compound  space group  case  functional  remark  result  measured
InGa4AlSb6  P3m1  -4.5% [11-20] uniaxial strain  MACE-MPA-0 (machine-learned potential)  without LO-TO splitting  highest optical phonon frequency at Γ 288 1/cm  -
Ba4In2O7  Cmcm  -  r2SCAN+rVV10  -  net magnetic moment μ 0.00 μB/atom  -
Ho6ErS8  Fm-3m  -  PBEsol  -  average volume per atom 21.0 Å3/atom  -
AgGaGeTe4  I-4  -  r2SCAN+rVV10  -  shear modulus μ 18 GPa; Young's modulus of elasticity 47 GPa  -
La3RhGe2  Pnma  -  r²SCAN  -  average La Bader charge 1.35 e; average Rh Bader charge -1.14 e; average Ge Bader charge -1.46 e  -
Mg3Pt  P63cm  -  r²SCAN  -  Re ε_r at 633 nm wavelength -8.6; imaginary part of the dielectric function at 633 nm 15  -
Sr3Fe2VO9  P-3m1  -  HSE06  -  theoretical E_gap 0.00 eV  -
InAl3P3Bi  P3m1  P = 4.5 GPa  HSEsol  -  average volume per atom 22.6 Å3/atom  -
Ca2Ni3RuGe4  P-4m2  -  r²SCAN  -  partial DOS of Ca 3d states at E_F per eV and Ca atom 0.30; partial DOS of Ni 3d states at E_F per eV and Ni atom 0.39; partial DOS of Ru 4d states at E_F per eV and Ru atom 0.55; partial DOS of Ge 4s states at E_F per eV and Ge atom 0.035; partial DOS of Ge 4p states at E_F per eV and Ge atom 0.31  -
Mg4GeSe4S  Cm  -  HSE06  -  E_f -1.16 eV per atom  -
Ba2PtCuSb2  P-6m2  +3% (0001) biaxial strain, out-of-plane dimension fixed  TASK  -  theoretical E_gap 0.00 eV  -
Ga2B2AsBi3  C2  -  PBEsol  -  DOS near E_F (about ±0.2 eV) 0.031 states/eV per atom  -
R-Nb2O5  -  -  r²SCAN  -  minimum niobium–oxygen bond distance d_min 1.77 angstrom  -
GdBi2O4Cl  P4/mmm  at 600 K  r²SCAN  -  median heat-carrier speed in the most thermally conductive direction 2.0 km s⁻¹; median lifetime of the phonons responsible for heat conduction along the easiest heat-flow direction 4.8 ps  -
Ar  Fm-3m  P = 4 GPa  r2SCAN+rVV10  -  m_e* 0.47 mₑ  Ar (solid, Fm-3m) at ambient pressure: electron mass 0.45 m_e (from Wannier series of CH3I impurity, impurity exciton spectra)
FePd6Au  P4/mmm  (113) surface  r²SCAN  -  surface formation energy 1.58 J m⁻²  -
perovskite BaZrS3  Pnma  -  HSE06+D3  -  theoretical minimum direct band gap 1.76 eV  band gap 1.96 eV (orthorhombic perovskite, single crystal, 80 K, photoluminescence)
Cs5Tc2N6  C2/c  -  r2SCAN+rVV10  -  energy separation to the next valence band of the same spin 0.00 eV  -
RbCd4As3  R-3m  conduction electrons  r2SCAN + SOC  The undoped crystal's own electrons and holes change the coefficient by 10 μV/K or more up to 10¹⁹ per cm³ at 300 K, up to 10¹⁹ at 600 K and up to 10¹⁹ at 900 K, and the second set's often at heavier doping and lower temperature too. Those values hang on the gap, and on giving electrons and holes the same relaxation time. r2SCAN usually makes a gap too narrow  Seebeck coefficient (1e+18 cm⁻³ doping, 900 K) -70 uV/K; Seebeck coefficient (1e+19 cm⁻³ doping, 900 K) -78 uV/K; Seebeck coefficient (1e+20 cm⁻³ doping, 900 K) -80 uV/K  -
trigonal FePO4  -  -  r2SCAN+U  -  vibrational free energy F_vib at T = 50 K 90 meV atom⁻¹; vibrational free energy F_vib at T = 100 K 88 meV atom⁻¹; vibrational free energy F_vib at T = 200 K 78 meV atom⁻¹; vibrational free energy F_vib at T = 298 K 62 meV atom⁻¹; vibrational free energy F_vib at T = 600 K -18 meV atom⁻¹; vibrational free energy F_vib at T = 1000 K -176 meV atom⁻¹  -
ScNpO4(OH)2  P-1  -  r²SCAN  -  energy above the convex hull 59 meV atom⁻¹; energy of cohesion 5.44 eV per atom; D_calc 5.50 g/cm³; spin-orbit-corrected formation energy per atom -2.460 eV per atom  -
VTl2F4  I4/mmm  -  PBEsol+DMFT  -  theoretical E_gap 2.46 eV  -
Bi6VO8(PO4)2  C2  -  r2SCAN+U  -  minimum phosphorus–oxygen bond distance d_min 1.52 angstrom; minimum vanadium–oxygen bond distance d_min 1.78 angstrom; minimum bismuth–oxygen bond distance d_min 2.20 angstrom  -
Cu3MnV4O14  P1  -  r2SCAN+U  -  average volume per atom 13.5 Å3/atom  -
Sr2AgGa2  C2/m  -  r²SCAN  -  E_f -0.42 eV per atom  -
Cu(C4H4N2)(SCN)  P21  -  r2SCAN and r2SCAN+rVV10  -  maximum Pockels coefficient r_max 6.29 pm/V; max. electro-optic FOM (n³r) 43.3 pm/V; largest electro-optic n³r normalised to the permittivity along the field 8.21 pm/V  -
C3H4LiN7O  P-1  -  r2SCAN+rVV10  -  energy above the convex hull 234 meV atom⁻¹; energy of cohesion 4.62 eV per atom; D_calc 1.74 g/cm³  -
Na3SbO3  I-43m  native Sb interstitial (Sb(i)), at the allowed chemical potentials that minimize its formation energy  r2SCAN with HSE06 band edges  further charges may be stable  formation energy at the VBM for charge state +1 1.93 eV; formation energy at the VBM for charge state 0 3.96 eV; formation energy at the VBM for charge state -1 6.42 eV; formation energy at the VBM for charge state -2 10.98 eV  -
La2Rh3Pt  R-3m  -  r²SCAN  metallic, and in good metals electrons carry most of the heat  electronic thermal conductivity from the Wiedemann–Franz law at 300 K 17 W m-1 K-1; K/G 3.04; longitudinal sound velocity 4.34 km s⁻¹; sound velocity v_T (shear mode) 2.08 km s⁻¹; average acoustic velocity 2.34 km s⁻¹; Debye temperature T_D 261 K; minimum lattice thermal conductivity κ_min 0.66 W m-1 K-1  -
4H-SiC/a-Ge0.8Al0.2O1.9 interface  -  -  r2SCAN with hybrid band edges  a learned potential made the glass  hole tunneling barrier 3.31 eV  -
BiGaAl2Se6  C2/c  -  r2SCAN+rVV10  -  Bader volume averaged over Bi sites 25.4 Å³; Bader volume averaged over Ga sites 14.8 Å³; Bader volume averaged over Al sites 6.3 Å³; Bader volume averaged over Se sites 38.0 Å³  -
C7H6N4Zn  C2/c  H vacancy, site 8f at 0.01 0.24 0.88  HSE06  -  E(+/0) - E_VBM 1.26 eV; E_CBM - E(+/0) 3.93 eV; E(0/−) - E_VBM 4.29 eV; E_CBM - E(0/−) 0.90 eV  -